Within PBEsol, intermetallic Ta2Cu in I4/mcm, tetragonal is found to have an atomic volume of 15.6 Å3/atom. Within r²SCAN, Ir4Cu2Ga9 in P-4c2 is found to have an atomic volume of 15.6 Å3/atom. ordered Mg0.75Zn0.25O in I4/mmm, tetragonal was studied in r²SCAN, where its atomic volume equals 9.4 Å3/atom. Within HSE06, AlCrTi2Ta2O12 in Cmmm is found to have an atomic volume of 10.5 Å3/atom. Within r²SCAN, intermetallic Sc2PtGa in P21/m, monoclinic is found to have an atomic volume of 18.8 Å3/atom. Within HSE06, Ga2PSb in Cm is found to have an atomic volume of 24.3 Å3/atom. Within HSE06, Cs2NaSbO4 in I-4 (at 1.5 GPa) is found to have an atomic volume of 21.1 Å3/atom. When C7H6BFO2 (P-1) is measured, the volume is 9.85 Å³/atom (100 K, diffraction). C7H6BFO2 in P-1, triclinic was studied in r2SCAN+rVV10, where its atomic volume equals 9.3 Å3/atom. SrPrCuSe3 in Pnma was studied in r2SCAN+rVV10, where its atomic volume equals 25.6 Å3/atom. Experiment gives TaC (Fm-3m) a volume of 11.04 Å³/atom (diffraction). tantalum carbide (TaC) in P-62m, hexagonal was studied in r²SCAN, where its atomic volume equals 12.2 Å3/atom. As measured, NiSi (Pnma) has a volume of 12.10 Å³/atom (diffraction). B2 NiSi was studied in r²SCAN, where its atomic volume equals 11.0 Å3/atom. Na7EuBe8SiO4(AsO4)7 in C2, monoclinic was studied in PBE0, where its atomic volume equals 12.3 Å3/atom. GaAl2N3 in I4/mmm was studied in r²SCAN, where its atomic volume equals 8.6 Å3/atom. Ca2ScNbSi2O10 in P-1, triclinic was studied in PBE0, where its atomic volume equals 12.2 Å3/atom. Within PET-OMat-S (machine-learned potential), Ca2TiBiSe6 in R-3 is found to have an atomic volume of 27.8 Å3/atom. A disordered solid solution of La2NiPt0.25Ti0.75O6 in P21/c, monoclinic was studied in r2SCAN+U, where its atomic volume equals 12.3 Å3/atom. Within PET-MAD-S 1.6 (machine-learned potential), Sn2Ge8Se5STe4 in Amm2, orthorhombic is found to have an atomic volume of 25.7 Å3/atom. MgZn3SeSTe2 in Cm, monoclinic was studied in HSE06, where its atomic volume equals 25.9 Å3/atom. Within r²SCAN, SrY2Zn6 in P6/mmm is found to have an atomic volume of 21.2 Å3/atom. Experiment gives VS (P63/mmc) a volume of 14.21 Å³/atom (diffraction). NiAs-type VS in P63/mmc was studied in PBEsol, where its atomic volume equals 12.8 Å3/atom. A disordered solid solution of Pb0.121Hg0.879Te in F-43m, cubic was studied in r2SCAN+rVV10 (remark: The cell didn't keep the structure that is given, since its atoms moved up to 1.2 Å from their sites and it was strained by 5%, so its values are those of a distorted form; The semilocal gap was 0.21 eV narrower at other k-points than at the end members' valleys, so the gap is too wide by about that), where its atomic volume equals 34.4 Å3/atom. Zn5As2S10 in C222, orthorhombic was studied in r²SCAN, where its atomic volume equals 21.6 Å3/atom. ordered ZnS0.6Te0.4 in I-4m2, tetragonal was studied in PET-MAD-S 1.6 (machine-learned potential), where its atomic volume equals 22.9 Å3/atom. intermetallic Ti2V3W in R-3m, rhombohedral was studied in r²SCAN, where its atomic volume equals 15.3 Å3/atom. PbGeSeTe in R3m, rhombohedral was studied in PBEsol+SOC, where its atomic volume equals 27.3 Å3/atom. Within PBEsol, intermetallic Mo2Ir3Co3 in Pm, monoclinic is found to have an atomic volume of 12.8 Å3/atom. Within HSE03, intermetallic TaWAu8 in Cmmm, orthorhombic is found to have an atomic volume of 17.2 Å3/atom. intermetallic Ca3Pd6Sn2 in Im-3m, cubic was studied in r²SCAN, where its atomic volume equals 21.0 Å3/atom. Within SCAN+rVV10, MgHfSi2O7 in C2, monoclinic is found to have an atomic volume of 11.2 Å3/atom. sodium lanthanum oxide (Na3LaO3) in Pm-3m, cubic was studied in r²SCAN, where its atomic volume equals 16.4 Å3/atom. Within PET-OMAD-S (machine-learned potential), ordered CdAs0.25P1.75 in P2, monoclinic is found to have an atomic volume of 22.1 Å3/atom. Within r2SCAN+U+rVV10, mercury cobalt bromide (Hg2CoBr6) in C2/c, monoclinic is found to have an atomic volume of 30.7 Å3/atom.